Computed values

compound & space group & system & method & remark & result & experimental value \\
\hline
MoCr2O8 & Cmm2, orthorhombic & - & r2SCAN+U+rVV10 & - & C44 29.2 GPa; C55 16.6 GPa; C66 57.3 GPa & - \\
ZnNi2 & P-3m1, trigonal & - & DFT-r2SCAN & - & ωp 3.35 eV; √⟨v_F²⟩ 3.40 ×10⁵ m/s; ρλ 16.3 ×10⁻¹⁶ Ω m²; lowest plasma frequency ωp 3.28 eV; ωp,max 3.49 eV; product of bulk resistivity and mean free path (ρ0λ) along the optimal axis 14.4 ×10⁻¹⁶ Ω m² & - \\
AcPm2Rb3Se6 & C2/m, monoclinic & - & r2SCAN+rVV10 & 4f levels left out & formation energy relative to the convex hull 6 meV/atom; crystal density 5.21 g/cm^3; energy of formation including the spin-orbit interaction -2.036 eV per atom & - \\
Mo3V & Immm, orthorhombic & - & DFT-r2SCAN & metallic, and in good metals electrons carry most of the heat & electron thermal conductivity ke at 300 K (WF law) 150 W/m-K; bulk/shear modulus ratio 2.28; P-wave velocity VP 6.57 km s⁻¹; shear sound velocity 3.46 km s⁻¹; average sound speed v_avg 3.86 km s⁻¹; Debye temperature 467 K; κ_min 1.2 W/m-K & - \\
HgP2 & P43212, tetragonal & Ge substituting for P, site multiplicity 8, Wyckoff letter b, coordinates 0.19, 0.71, 0.43 & r2SCAN with HSE06 band edges & - & (0/1-) charge transition level above the VBM 0.45 eV; (0/1-) charge transition level below the CBM 1.37 eV & - \\
KInTe2 & I4/mcm & - & r2SCAN+rVV10 & - & compression modulus 22 GPa & - \\
ZrHfO4 & Pc, monoclinic & complex formed by W substituting for Hf and Y substituting for Zr, long-range-ordered alloy & PBE0 & some electrons of W_Hf–Y_Zr(-4) may be the host's own & (3-/4-) charge transition level above the VBM 5.57 eV & - \\
IrHCl6 & C2/m & - & r2SCAN+rVV10 & - & EFG Vzz (H) 0.49 ×10²¹ V/m²; asymmetry parameter η of the H EFG tensor 0.45; unsigned quadrupole coupling constant (QCC) of H 0.034 MHz; highest NQR transition frequency for H 0.029 MHz & - \\
CeSe2Br2 & C2/m, monoclinic & - & r2SCAN+rVV10 & - & u_rms(Br) along a at 298 K 0.150 Å; rms displacement of Br along the b axis at 298 K 0.168 Å; root mean square atomic displacement (Br, ∥ c, 298 K) 0.138 Å & - \\
Cu8Pd & - & (100) film, film thickness ~12 Å, {110}-oriented with respect to the parent cubic axes, Au in place of the outermost Cu & MS-PBEl & - & D(E) averaged from about 0.2 eV below to about 0.2 eV above EF 0.288 states/eV per atom & - \\
ErAgGe & P-62m & holes & r2SCAN + SOC & The undoped crystal's own electrons and holes change the coefficient by 10 μV/K or more up to 10²⁰ per cm³ at 300 K, up to 10²¹ at 600 K and up to 10²¹ at 900 K, and the second set's often at heavier doping and lower temperature too. Those values, of which some even have their sign reversed, hang on the overlap, and on giving electrons and holes the same relaxation time. r2SCAN can close a real gap. In the DFT code and without spin-orbit coupling, HSE06 gives these bands no gap & thermopower S with 1e+18 carriers/cm³ at 600 K -15 uV/K; thermopower S with 1e+19 carriers/cm³ at 600 K -15 uV/K; thermopower S with 1e+20 carriers/cm³ at 600 K -8 uV/K; thermopower S with 1e+21 carriers/cm³ at 600 K 47 uV/K & - \\
a-As11Sb42Se47 & - & - & r2SCAN+rVV10 & a learned potential made the glass; this method failed its lab check; its conductivities tend to be low & Allen-Feldman thermal conductivity at 300 K 0.173 W/m-K; thermal diffusivity κ/(ρc) at 300 K 0.130 mm²/s & - \\
TaAlO4 & I41md, tetragonal & - & DFT-r2SCAN & - & compression modulus 238 GPa & - \\
Ga2SbP & P-4m2, tetragonal & - & HSE06 + SOC & - & relaxation-time-normalized electrical conductivity of the undoped crystal at 600 K 0.0025 ×10¹⁸ per Ω m s; relaxation-time-normalized electrical conductivity of the undoped crystal at 900 K 0.053 ×10¹⁸ per Ω m s & - \\
Cd4S3Te & Pmn21, orthorhombic & - & HISS & - & electron effective mass m* 0.16 m_e & - \\
(001)-oriented Sb16Se21S3 surface & P-1, triclinic & terminated by 4 Se over 4 Sb, from the bulk band edges & r2SCAN+rVV10 & - & surface electron affinity (EA) 4.16 eV & - \\
Ba2MnO6H6 & P21/c, monoclinic & - & r2SCAN+U & - & u_rms(Ba) along a at 298 K 0.112 Å; rms displacement of Ba along the b axis at 298 K 0.109 Å; root mean square atomic displacement (Ba, ∥ c, 298 K) 0.109 Å; u_rms(Mn) along a at 298 K 0.110 Å; rms displacement of Mn along the b axis at 298 K 0.109 Å; root mean square atomic displacement (Mn, ∥ c, 298 K) 0.105 Å & - \\
AlV4C3 MAX phase & - & - & PBEsol+DMFT at 600 K with a fixed double counting, paramagnetic & - & energy gap from paramagnetic DMFT 0.0 eV; DMFT mass renormalization 1.21; DMFT electronic specific heat coefficient per formula unit 8.2 mJ/(mol K²); largest instantaneous local magnetic moment along one axis from DMFT 1.77 μB; largest long-lived local moment along one axis in paramagnetic DMFT 0.11 μB & - \\
Y4BSeS2 & I-4m2 & - & DFT-r2SCAN & - & rigidity modulus 61.7 GPa; Young's modulus 150 GPa; lateral contraction ratio ν 0.21; crystal density 4.89 g/cm^3; bulk modulus of elasticity 87.2 GPa; universal anisotropy index A^U 0.53 & - \\
Ca3TlCs4Br12 & Im-3m, cubic & - & r2SCAN+rVV10 & - & EFG Vzz (Ca) -0.194 ×10²¹ V/m²; asymmetry parameter η of the Ca EFG tensor 0.00; unsigned quadrupole coupling constant (QCC) of Ca 0.191 MHz; highest NQR transition frequency for Ca 0.041 MHz & - \\
I-42d AgInSe2 (110)/F-43m TiCoSb (110) stack & - & - & r2SCAN+rVV10 with HSE06 band edges & - & valence band discontinuity ΔEv (positive if higher in AgInSe2) -0.63 eV; conduction band discontinuity ΔEc (positive if higher in AgInSe2) -1.15 eV & - \\
Ta2Al4C5 & C2/m, monoclinic & - & DFT-r2SCAN & - & D(E) averaged from about 0.4 eV below to about 0.4 eV above EF 0.135 states/eV per atom & - \\
Sc3Te2Se & P-3m1, trigonal & -3% strain applied along the [0001] axis & DFT-r2SCAN & - & calculated E_gap 0.00 eV & - \\
Cu4CdZnSn2S8 & P-42m & - & DFT-r2SCAN & - & calculated E_gap 0.31 eV & - \\
zinc-blende GaAs & F-43m & (100) surface, ending in half a plane of Ga over As, from the bulk band edges & DFT-HSE06 & - & surface electron affinity (EA) 3.60 eV & surface electron affinity = 4 eV (single crystal, (100) face, photoemission yield spectroscopy) \\
In11Ni6Nd5 & Cmmm, orthorhombic & - & DFT-r2SCAN & - & rigidity modulus 44.2 GPa; Young's modulus 113 GPa; lateral contraction ratio ν 0.28; crystal density 8.30 g/cm^3; bulk modulus of elasticity 84.8 GPa; universal anisotropy index A^U 0.04 & - \\
BaTixGe1−xO3 (x = 0.5)/La0.5Bi0.5Al0.5In0.5O3 heterojunction, coherently strained to (001)-oriented LSAT & - & - & a dielectric-dependent hybrid + SOC & this method failed a lab check: barrier for electrons & conduction band discontinuity ΔEc (positive if higher in La0.5Bi0.5Al0.5In0.5O3) 0.292 eV & - \\
GaAuPd2 & P4/mmm, tetragonal & - & DFT-r2SCAN & - & N(EF) including spin-orbit coupling 0.14 per eV per atom & - \\
LiCl3 & P21/m, monoclinic & - & r2SCAN+rVV10 & - & formation energy relative to the convex hull 57 meV/atom; cohesive energy Ec 2.50 eV per atom; crystal density 2.12 g/cm^3 & - \\
Dy3ReO7 & C2221 & at 300 K & DFT-r2SCAN & - & upper cut-off frequency enclosing 50% of the integrated spectral thermal conductivity κ(ω) for 100 nm grains 61 cm-1; upper cut-off frequency enclosing 90% of the integrated spectral thermal conductivity κ(ω) for 100 nm grains 197 cm-1 & - \\
SrSiO3 & Pm-3m & - & DFT-r2SCAN & - & rigidity modulus 164 GPa; Young's modulus 397 GPa & - \\
kalsilite AlKSiO4 & P31c, trigonal & - & DFT-HSE06 & - & V/N 14.6 Å³ per atom & volume = 14.32 Å³/atom (diffraction) \\